compound & space group & case & theory & result & measured \\
\hline
monoclinic Ga$_{2}$Al$_{6}$N$_{4}$Sb$_{3}$As & Cm & +1.5% [010] uniaxial strain & r2SCAN & volume per atom 18.5 Å³/atom & - \\
rhombohedral LaCuF$_{6}$ & R-3m & - & SevenNet-l3i5+D3(BJ) (machine-learned potential) & lowest optical phonon frequency at Γ (imaginary shown as negative) -71.47 1/cm & - \\
hexagonal LaBr$_{3}$ & - & geometry from r2SCAN plus rVV10 nonlocal correlation & B3LYP & computed band-gap energy 5.04 eV & optical gap 5.4 eV (10 K, synchrotron luminescence excitation spectra) \\
Ba2Ir2Sn & C2/c & - & r2SCAN & real dielectric function ε$_{1}$(633 nm) 6.5; imaginary dielectric function ε$_{2}$(633 nm) 20 & - \\